Calculated properties

PBEsol predicts that Ga₂InCu₃O₆ [C2/m] (remark: doubtful) has a static relative permittivity of 10.0.
r2SCAN+U predicts that CrTcF7 [Cmmm] has a density of 3.98 g/cc and a decomposition energy ΔE_d (compound minus competing phases) of 64 meV atom⁻¹.
LDA gives Mg₂CaSb₂ [P-3m1] a volume per atom of 27.2 A^3/atom. When it is measured, the volume is 28.51 Å³/atom (diffraction).
HSEsol predicts that trigonal magnesium bismuthide has a volume per atom of 27.2 A^3/atom.
PBEsol gives molybdenum (+3% axial strain in the [111] direction) a unit-cell edge length a of 3.140 angstrom, a density of 10.30 g/cc, a mean distance to the closest neighbouring atom of 2.695 angstrom, a shortest Mo–neighbor distance in the first coordination shell of 2.695 angstrom, a longest Mo–X distance (X = first-shell neighbor) of 2.791 angstrom and a strain averaged over the two transverse directions of -0.998 %. Experimentally, unstrained Mo (bcc, Im-3m) has a = 3.147 Å (polycrystal, foil, (211) peak, X-ray diffraction) and a density of 10.2 g/cm³ (298 K).
Boltzmann equation in PET-MAD, on a structure that the potential relaxed and DFT didn't gives CdCsSb [P-6m2] (temperature: 300) a wave-like tunneling fraction of κ_L at 300 K from the Boltzmann transport equation with a machine learning potential of 1 %, a MLIP-BTE ratio of four-phonon to total scattering for heat-conducting modes at T = 300 K of 21 % and a phonon mean free path at 50% cumulative lattice thermal conductivity at 300 K (BTE, machine-learning potential) of 21.8 nm.
HSE06 gives AlCuNa₂As₂ [Pmc2₁] a total magnetic moment per atom of 0.00 μB/atom.
r2SCAN predicts that tin [I4/mmm] has a density of 5.26 g/cc, a decomposition energy ΔE_d (compound minus competing phases) of 83 meV atom⁻¹, a cohesion energy of 3.18 eV atom⁻¹ and a DOS at E_F of 0.02 per eV per atom. In the lab, Sn (I41/amd) shows a cohesive energy of 3.12 eV per atom (0 K). In the lab, Sn (white (β), I41/amd) shows a density of 7.28 g/cm³ (298 K).
HSE06 gives Bi2Ti4O11 [C2/c] (remark: without LO-TO splitting) a highest-frequency Γ mode without LO–TO splitting of 908 cm-1.
PET-OMAD-S (machine-learned potential) predicts that TaHfC [R3m] has a ΔE_f of -0.64 eV atom⁻¹.
r2SCAN+rVV10 gives AuKCs₂O [Cmcm] a highest zone-centre vibrational wavenumber excluding the longitudinal-optical (LO) shift of 364 cm-1, a Raman shift of the most intense peak of 174 cm-1, a scattering efficiency S of the strongest band at Raman shifts above 50 cm⁻¹ of 1370.9 10⁻⁹ per cm and steradian, a total Raman scattering efficiency above 50 cm⁻¹ (excluding LO modes) of 2530.0 10⁻⁹ per cm and steradian and an area of the dominant Raman line normalised to that of the whole spectrum of 54 %.
r2SCAN+U gives iron(II) phosphite [P2₁] a volume per atom of 13.4 A^3/atom.
HSE06 gives MoO₂Cl₂·H₂O [Pmn2₁] a calculated energy gap of 3.56 eV.
r2SCAN predicts that FeNbP [Pnma] has a spin polarization P of the electric current (P < 0 for minority spin) of 0.0 %, a smallest principal value of the plasma frequency tensor of 1.56 eV, a largest plasma energy ħω_p along any direction of 2.03 eV, a ρλ product of 38.5 10⁻¹⁶ Ω m², a resistivity–mean free path product along the most favorable axis of 31.3 10⁻¹⁶ Ω m² and a worst-axis ρλ product of 49.8 10⁻¹⁶ Ω m².
GFN1-xTB (tight binding) gives diamond (carbon) (-1% (001) biaxial strain) a direction-averaged hole mass m_h (harmonic mean) of 0.417 m_0, a strain energy of 4.262 meV atom⁻¹ and a ⟨σ_∥⟩ (tension positive) of -12.44 GPa. When C (diamond, Fd-3m) is measured, the hole mass is 1.1 m_e (single crystal, effective mass from Hall data, natural p-type, Hall measurements).
r2SCAN predicts that GaBe₃Pd₅Li [P4/mmm] has a ΔE_f of -0.62 eV atom⁻¹.
r2SCAN+U+rVV10 gives tungsten tetrachloride [P-1] a ΔE_f of -0.97 eV atom⁻¹. As measured, WCl4 (C2/m) has a formation enthalpy of -443 kJ/mol (298 K).
PBEsol predicts that CsCl-type thallium iodide(110) surface (d_slab = 5.9 Å) has a CBM depth below vacuum of 3.66 eV. In experiments on TlI (Cmcm), the surface electron affinity is 3 eV (p-type).
r2SCAN gives K3CuTe2 [R32] a calculated E_g (direct) of 2.55 eV.
PBEsol predicts that zinc-blende aluminum phosphide [F-43m] (P = 8 GPa) has an average electron effective mass of 0.30 m_0.
r2SCAN+U predicts that AlFe₄Co₃O₁₂ [R3c] has a site magnetic moment (max.) of 3.90 μB, a J_s of 0.00 T and a ferromagnetic stabilization energy relative to the lowest competing magnetic order of -134 meV per magnetic atom.
vdW-DF3-opt2 predicts that TaSeS [P6₃mc] has a density of 7.99 g/cc, a decomposition energy ΔE_d (compound minus competing phases) of 1 meV atom⁻¹ and a DOS at E_F of 0.84 per eV per atom.
PBEsol gives AlBPSb [P3m1] a lowest zone-center optical phonon frequency (negative if imaginary) of 83.09 cm-1.
HSE06 predicts that CsSb₄O₆I [P6/mmm] has a calculated E_g (direct) of 3.62 eV.